{"formula": "SrCaCu(PO4)2", "sg": "P-1", "xc": "r2SCAN", "electron density of states mass [m_e]": 21, "effective density of conduction states at 300 K [per cm³]": 2.4e+21, "distance to the next conduction band of its spin [eV]": 0.02, "hole mass [m_e]": 43, "hole density of states mass [m_e]": 22, "effective density of valence states at 300 K [per cm³]": 2.6e+21}
{"formula": "BiAm3Sn4O14", "sg": "R-3m", "xc": "r2SCAN", "energy above hull [meV/atom]": 6, "cohesive energy [eV/atom]": 5.16, "density [g/cm³]": 9.17, "formation energy with spin-orbit coupling [eV/atom]": -2.329}
{"formula": "Cs3Ta2OCl10", "sg": "I4/mmm", "xc": "r2SCAN+rVV10", "volume [Å³/atom]": 30.3}
{"formula": "hexagonal Mg(10-10)/cubic BeSe(110) junction", "xc": "r2SCAN+rVV10", "remark": "this method failed a lab check: work of separation", "work of separation [J/m²]": 0.65}
{"formula": "BiGaTeO6", "sg": "P312", "xc": "r2SCAN with the gap of HSE06, with independent particles", "film's extinction coefficient k at 633 nm": 0.00, "film's refractive index n at 633 nm": 2.15}
{"formula": "ZrTi12Sn3 intermetallic", "sg": "Pmmm", "xc": "r2SCAN", "electrons per atom (filled shells, Sn 5p)": 3.4, "band centre from the Fermi level (filled shells, Sn 5p) [eV]": -3.08}
{"formula": "Ge2TeSe", "sg": "Pm", "case": "(100) facet, top layer half a layer of Ge, then Se and, on the other side, top layer half a layer of Ge, then Te", "xc": "r2SCAN+rVV10", "mean surface energy [J/m²]": 0.56, "mean tensile surface stress averaged over directions [N/m]": 0.5}
{"formula": "antiperovskite Sr3SnO", "sg": "Pm-3m", "case": "(110) facet, top layer half a layer of Sr, then SrSnO", "xc": "r2SCAN+rVV10", "tensile surface stress averaged over directions [N/m]": 0.4}
{"formula": "Sc5Ni2Al4 intermetallic", "sg": "Pbam", "xc": "r2SCAN", "resistivity times mean free path along worst axis [×10⁻¹⁶ Ω m²]": 46.8}
{"formula": "BaZnH4", "sg": "I41/amd", "xc": "r2SCAN", "field gradient Vzz (Ba) [×10²¹ V/m²]": -0.66, "field gradient's asymmetry (Ba)": 0.00, "quadrupole coupling size (Ba) [MHz]": 3.79, "highest NQR line (Ba) [MHz]": 1.90, "field gradient Vzz (Zn) [×10²¹ V/m²]": 1.87, "field gradient's asymmetry (Zn)": 0.00}
{"formula": "Ag6Zn12Al intermetallic", "sg": "R-3", "xc": "r2SCAN", "calculated band gap [eV]": 0.00}
{"formula": "Ni3Sb2S2", "sg": "I213", "xc": "r2SCAN", "states at the Fermi level per eV per atom of its element (Ni 3d)": 0.26, "states at the Fermi level per eV per atom of its element (Sb 5s)": 0.045, "states at the Fermi level per eV per atom of its element (Sb 5p)": 0.28, "states at the Fermi level per eV per atom of its element (S 3p)": 0.16}
{"formula": "rock-salt TiC", "sg": "Fm-3m", "case": "+1.5% uniaxial strain along [001]", "experimental value": "unstrained TiC (Fm-3m): volume = 10.13 Å³/atom (diffraction)", "xc": "LDA", "volume [Å³/atom]": 9.7}
{"formula": "PrMgGa3 intermetallic", "sg": "Cmcm", "case": "(170) facet", "xc": "r2SCAN", "work function [eV]": 3.86}
{"formula": "zinc-blende BeS", "sg": "F-43m", "case": "S 2p3/2 core level", "xc": "HSE06", "binding energy from the valence band top [eV]": 160.42}
{"formula": "Zr5Sn4 intermetallic", "sg": "P63/mcm", "case": "tin–zirconium anti-site defect pair, charge: 0", "xc": "r2SCAN", "energy to exchange two nearby atoms [eV]": 3.10}
{"formula": "AgNb(PO4)2", "sg": "C2/m", "case": "holes", "xc": "r2SCAN with spin–orbit coupling", "remark": "The holes are so heavy that they may hop rather than move in bands, which the calculation assumes", "Seebeck coefficient at 600 K (doping 1e+18 per cm³) [μV/K]": 808, "Seebeck coefficient at 600 K (doping 1e+19 per cm³) [μV/K]": 609, "Seebeck coefficient at 600 K (doping 1e+20 per cm³) [μV/K]": 411, "Seebeck coefficient at 600 K (doping 1e+21 per cm³) [μV/K]": 208}
{"formula": "PbTi(PO4)2", "sg": "C2/c", "case": "n-type carriers", "xc": "HSE06 with spin–orbit coupling", "Seebeck coefficient at 900 K (doping 1e+18 per cm³) [μV/K]": -807, "Seebeck coefficient at 900 K (doping 1e+19 per cm³) [μV/K]": -608, "Seebeck coefficient at 900 K (doping 1e+20 per cm³) [μV/K]": -410, "Seebeck coefficient at 900 K (doping 1e+21 per cm³) [μV/K]": -211}
{"formula": "Ca2IrPdZn intermetallic", "sg": "Imm2", "xc": "PBEsol with spin–orbit coupling", "resistivity at 300 K (a) [μΩ cm]": 13, "resistivity at 300 K (b) [μΩ cm]": 19, "resistivity at 300 K (c) [μΩ cm]": 15}
{"formula": "Ag5(HF2)2F8", "sg": "C2/m", "xc": "r2SCAN", "formation energy [eV/atom]": -1.38}
{"formula": "RbAuUSeS2", "sg": "Cmcm", "xc": "r2SCAN+rVV10", "nearest neighbours (Au–S) [Å]": 2.41, "nearest neighbours (Au–Se) [Å]": 2.73, "nearest neighbours (U–S) [Å]": 2.75, "nearest neighbours (Rb–Se) [Å]": 3.37}
{"formula": "Cr2SiO4", "sg": "Fddd", "case": "(010) facet, top layer CrO2, then Si, from the bulk band edges", "xc": "HSE06", "surface electron affinity [eV]": 2.79}
{"formula": "Zr6NiIr5 intermetallic", "sg": "Immm", "xc": "r2SCAN", "permittivity at 633 nm (ε1)": -1.9, "permittivity at 633 nm (ε2)": 13}
{"formula": "Rb2AgNbS4", "case": "(010) film, about 14 Å thick, with Se for the outermost S", "xc": "PBEsol", "ionization energy [eV]": 4.84}
{"formula": "CdVBr4 (cadmium vanadium bromide)", "sg": "C2/m", "xc": "HSE06", "calculated least direct gap [eV]": 3.21}
{"formula": "B3PAsSb", "sg": "Imm2", "xc": "r2SCAN", "lowest optical phonon at the zone centre (negative if imaginary) [cm⁻¹]": 144.4, "mean lattice thermal conductivity at 300 K [W/(m K)]": 189.4, "mean lattice thermal conductivity at 300 K with a single isotope of each element [W/(m K)]": 234.1}
{"formula": "arsenopyrite-type FeAsTe", "xc": "r2SCAN", "electrons per atom (filled shells, Fe 3d)": 7.1, "band centre from the valence band top (filled shells, Fe 3d) [eV]": -1.25, "electrons per atom (filled shells, As 4s)": 1.7, "band centre from the valence band top (filled shells, As 4s) [eV]": -10.86, "electrons per atom (filled shells, As 4p)": 3.5, "band centre from the valence band top (filled shells, As 4p) [eV]": -3.30}
{"formula": "MgZr4Co5 intermetallic", "sg": "P4/mmm", "xc": "r2SCAN", "mean Bader basin volume (Mg) [Å³]": 5.9, "mean Bader basin volume (Zr) [Å³]": 14.3, "mean Bader basin volume (Co) [Å³]": 19.7}
{"formula": "TaRu7 intermetallic", "sg": "P-6m2", "case": "(10-10) facet, top layer 2 Ru, then TaRu", "xc": "r2SCAN", "work function [eV]": 4.65}
{"formula": "Li4TcO4 (lithium technetium oxide)", "sg": "P-1", "xc": "r2SCAN", "energy above hull [meV/atom]": 22, "cohesive energy [eV/atom]": 4.64, "density [g/cm³]": 3.67}
{"formula": "Ba2CrH6 (barium chromium hydride)", "sg": "Fm-3m", "xc": "r2SCAN", "plasma frequency [eV]": 2.32, "rms Fermi velocity [×10⁵ m/s]": 3.15, "resistivity times mean free path [×10⁻¹⁶ Ω m²]": 30.6, "spin polarisation of current [%]": -1}
{"formula": "InB3N3P", "sg": "Amm2", "case": "at 6 GPa", "xc": "PBEsol", "lattice constant a [Å]": 2.593, "lattice constant b [Å]": 8.430, "lattice constant c [Å]": 9.055, "density [g/cm³]": 3.696, "mean distance to the nearest neighbour [Å]": 1.555, "shortest distance from In to its first shell of neighbours [Å]": 2.184}